compound, space group, system, experiment, theory, remark, result
α-cristobalite SiO2, -, at p = 6 GPa, "SiO2 (P43212) at ambient pressure: a = 4.969, c = 6.926 Å (powder, 303 K, diffraction); SiO2 (low cristobalite, P41212) at ambient pressure: density 2.3 g/cm³ (296 K)", DFT (PBEsol), -, lattice constant a 4.681 Å; lattice constant c 6.301 Å; density 2.890 g/cm³; mean distance to the nearest neighbour 1.618 Å; shortest distance from O to its first shell of neighbours 1.618 Å; longest distance from O to its first shell of neighbours 1.623 Å
trigonal ScInGaN3 (scandium indium gallium nitride), "P3m1, no. 156", -, -, DFT (PBEsol), -, static dielectric constant 46.5
orthorhombic CsFe2TeSe2, "Cmcm, no. 63", -, -, r²SCAN+rVV10, -, formation energy -0.72 eV/atom
wurtzite AlN, P63mc, -, volume 10.43 Å³/atom (diffraction), PET-MAD-S 1.6 (machine-learned potential), -, volume 10.4 Å³/atom
tetragonal CaF2 (calcium fluoride), "P4_2/mnm, no. 136", nonmagnetic calculation, "CaF2 (Fm-3m): cohesive energy 5.41 eV per atom; CaF2 (cubic, Fm-3m): density 3.18 g/cm³ (293 K)", DFT (r2SCAN), -, density 2.73 g/cm³; cohesive energy 5.44 eV/atom
rhombohedral Na3Mo2Cl9 (sodium molybdenum chloride), "R32, no. 155", -, -, DFT (PBE), -, net magnetic moment 0.00 μB/atom
calcite-type AlBO3, -, -, volume 7.91 Å³/atom (diffraction), DFT (PBEsol), -, volume 7.9 Å³/atom
tetragonal Sr2SO, "P4/mmm, no. 123", -, -, DFT (PBE), doubtful: the cell and its end members may not have kept one structure, energy of mixing from SrO and SrS in the Fm-3m structure 225.1 meV/atom
HfNF, R-3m, -, -, hybrid DFT (HSE06), -, computed band gap 3.64 eV
"GaSb with 20% GaAs, doped with 10^15.3 cm⁻³ Zn, grown at 550 °C with anion share 0.42", -, -, -, VASP (PBEsol with hybrid band edges), -, log10 of the holes per cm³ 17.20; acceptor level 0.0130 eV; supersaturation -1.22 eV
Ba8Mn2As2O7, R-3m, -, -, DFT (r2SCAN), -, net magnetic moment 0.00 μB/atom
orthorhombic Tl2Ba3N4 (thallium barium nitride), "Pnna, no. 52", -, -, "r²SCAN, of the electrons alone, at long wavelengths", -, refractive index 2.803; birefringence 0.412
tetragonal Sc4Mn4Si7 (scandium manganese silicide), "I4/mmm, no. 139", -, -, DFT (r2SCAN), -, size of the spin polarisation at Fermi level 0.0 %
antifluorite K2ReBr6, -, -, -, r²SCAN+rVV10, -, largest atomic moment 1.96 μB; magnetisation 0.00 T
tetragonal InPS4, "I-4, no. 82", -, -, r²SCAN+rVV10, -, "highest vibration at Γ, without the longitudinal shift 550 cm⁻¹; strongest Raman line between 120 and 400 cm⁻¹ 273 cm⁻¹; scattering efficiency of the strongest Raman line between 120 and 400 cm⁻¹ 2215.4 10⁻⁹ per cm and steradian; scattering efficiency of all the Raman lines between 120 and 400 cm⁻¹, longitudinal ones aside 3593.3 10⁻⁹ per cm and steradian; share of the strongest Raman line between 120 and 400 cm⁻¹ in the spectrum's area 47 %"
orthorhombic Ac-Au-Al compound AcAuAl, "Imm2, no. 44", -, -, DFT (r2SCAN), -, volume 25.6 Å³/atom